[r²SCAN] LaYSi [P4/nmm, tetragonal]: μ_La = 0.32 μB, μ_Y = 0.38 μB
[r²SCAN] PdAg₂Zn [P4/mmm, tetragonal]: bare plasma frequency ωpl = 6.26 eV, Fermi velocity vF (rms) = 10.6 ×10⁵ m/s, ρ·λ = 14.3 ×10⁻¹⁶ Ω m², minimum plasma frequency = 4.78 eV, max. plasma freq. = 6.88 eV, best-axis ρλ = 12.5 ×10⁻¹⁶ Ω m²
[r²SCAN] Gd(HF)(BF4)2F [P21/m]: pressure derivative of the band gap = 103 meV/GPa, calculated volume deformation potential of the band gap aV = -4.99 eV, calculated logarithmic volume derivative of the minimum direct bandgap = -4.99 eV, logarithmic volume derivative of the magnetic moment = 0.00, bulk modulus (K) = 48.5 GPa
[r2SCAN+rVV10] Li₃Zn₂Al₇Sb₄Te₈ [P1, triclinic]: calculated energy gap = 1.60 eV
[r2SCAN+rVV10] C₁₄H₁₆Cu₂N₈S₄ [P1̄, triclinic]: V/N = 10.7 Å³ per atom; vs experimental value: volume 11.05 Å³/atom (100 K, diffraction)
[r2SCAN+U] Ca2PbNpO6 [R3]: average Bader volume per Ca atom = 12.3 Å³, average Bader volume per Pb atom = 22.0 Å³, average Bader volume per Np atom = 14.4 Å³, average Bader volume per O atom = 15.8 Å³
[r2SCAN+rVV10] RbTlThCl₆ [P3̄1c, trigonal]: electron occupation of the 5f subshell per thorium atom = 0.6, VBM-referenced center of mass of the occupied Th 5f partial DOS = -1.31 eV, electron occupation of the 3p subshell per chlorine atom = 5.5, VBM-referenced center of mass of the occupied Cl 3p partial DOS = -1.57 eV
[r²SCAN] SrPdSn [P2₁/c, monoclinic]: V/N = 26.7 Å³ per atom
[a dielectric-dependent hybrid + spin-orbit coupling] LaAlₓY₁₋ₓO₃ (x = 0.75)/PbSnO₃, strained to NdScO₃ (001): valence band step from the second layer to the first layer = -0.569 eV, calculated band gap of the first layer = 6.335 eV, calculated band gap of the second layer = 3.064 eV
[r2SCAN+rVV10] Cd₃Zn₂TeSe₄ [Imm2, orthorhombic], absolute temperature 300 K: κL along a in a single 100 nm grain = 2.2 W m-1 K-1, lattice thermal conductivity κL of an individual 100 nm crystallite along the b axis = 1.3 W m-1 K-1, phonon thermal conductivity in the c direction inside one 100 nm grain = 1.4 W m-1 K-1
[r2SCAN + spin-orbit coupling] LaZnSbO [P4/nmm, tetragonal], holes in the valence band (remark: The undoped crystal's own electrons and holes change the coefficient by 10 μV/K or more up to 10¹⁹ per cm³ at 300 K, up to 10²⁰ at 600 K and up to 10²⁰ at 900 K, and the second set's often at heavier doping and lower temperature too. Those values, of which some even have their sign reversed, hang on the gap, and on giving electrons and holes the same relaxation time. r2SCAN can close a real gap. HSE06 gives these bands a gap of 0.36 eV): max. power factor/τ (Seebeck magnitude ≥ 100 μV/K, T = 300 K) = 4.7 ×10¹⁰ W/(m K² s), max. power factor/τ (Seebeck magnitude ≥ 100 μV/K, T = 600 K) = 24 ×10¹⁰ W/(m K² s)
[r²SCAN] Co₃AuN [Pm3̄m, cubic]: magnetic moment per atom = 1.01 μ_B/atom
[r2SCAN+rVV10 with HSE06 band edges] tetragonal MoSi₂(001) deposited on monoclinic TaON(111̄) (remark: this method failed a lab check: a barrier's change between two metals on one substrate): Schottky barrier to the conduction band = 0.27 eV, Schottky barrier to the valence band = 2.81 eV
[r2SCAN+U+rVV10] Ta2VO6 [P42/mnm]: crystal density = 8.15 g/cc, energy above the convex hull of competing phases = -59 meV/atom
[r²SCAN] SrMg2Au [Cmcm]: bare plasma frequency ωpl = 4.26 eV, Fermi velocity vF (rms) = 5.92 ×10⁵ m/s, ρ·λ = 17.7 ×10⁻¹⁶ Ω m², minimum plasma frequency = 3.59 eV, max. plasma freq. = 4.81 eV, best-axis ρλ = 13.8 ×10⁻¹⁶ Ω m²
[r²SCAN] Sc3Zr5N8 [R-3m]: ρ (I ∥ a) at room temperature = 16 μΩ·cm, ρ (I ∥ c) at room temperature = 17 μΩ·cm
[PBEsol+U] Ho₅Re₂O₁₂ [C2/m, monoclinic]: static εr = 17.1
[r²SCAN] TaNi₅Al₄ [P4/mmm, tetragonal]: N(EF) including spin-orbit coupling = 0.54 per eV per atom, SOC-corrected cohesive energy = 5.05 eV atom⁻¹
[r²SCAN] RhAsSe [Pca21]: E above hull = 0.0 meV/atom, atomization energy per atom = 4.29 eV atom⁻¹, crystal density = 8.01 g/cc; vs experimental value: RhAsSe (pyrite-type derivative): density 8.16 g/cm³ (298 K, X-ray density)
[r²SCAN] Bi₁₄O₁₆(SeO₄)₅ [C2, monoclinic]: average Bader volume per Bi atom = 18.8 Å³, average Bader volume per Se atom = 7.8 Å³, average Bader volume per O atom = 14.3 Å³
[r2SCAN+rVV10] In₄SbAs₃ [P4̄3m, cubic], absolute temperature 600 K: lattice heat conductivity = 5.8 W m-1 K-1, isotope-pure lattice thermal conductivity (LTC) = 5.8 W m-1 K-1, lattice thermal conductivity κL for 100 nm grains = 3.0 W m-1 K-1, lattice thermal diffusivity αL = 4.2 mm²/s, CV per unit volume = 1.38 MJ/(m³ K), heat-capacity-weighted anharmonic linewidth-to-frequency ratio in percent = 2.4
[r2SCAN+rVV10 with HSE06 band edges] 1L MoSe₂ on a Rh(100) electrode (remark: this method failed a lab check: a barrier's change between two contacts, against spectra): Schottky barrier to the conduction band = 0.896 eV, Schottky barrier to the valence band = 0.909 eV
[r2SCAN+U] MnIrO₄ [I4₁md, tetragonal]: magnitude of the Mn spin magnetic moment with spin-orbit coupling = 2.90 μB, magnitude of the Ir spin magnetic moment with spin-orbit coupling = 0.42 μB, total spin moment M_spin with spin–orbit coupling (SOC) = 2.26 μB per formula unit
[r2SCAN+rVV10] non-crystalline Si₂₆.₂Ca₅.₇Al₃.₉O₆₄.₁ (remark: a learned potential made the glass; this method failed its lab check; its conductivities tend to be low): Allen-Feldman thermal conductivity at room temperature = 0.855 W m-1 K-1, coefficient of thermal diffusivity at room temperature = 0.481 mm²/s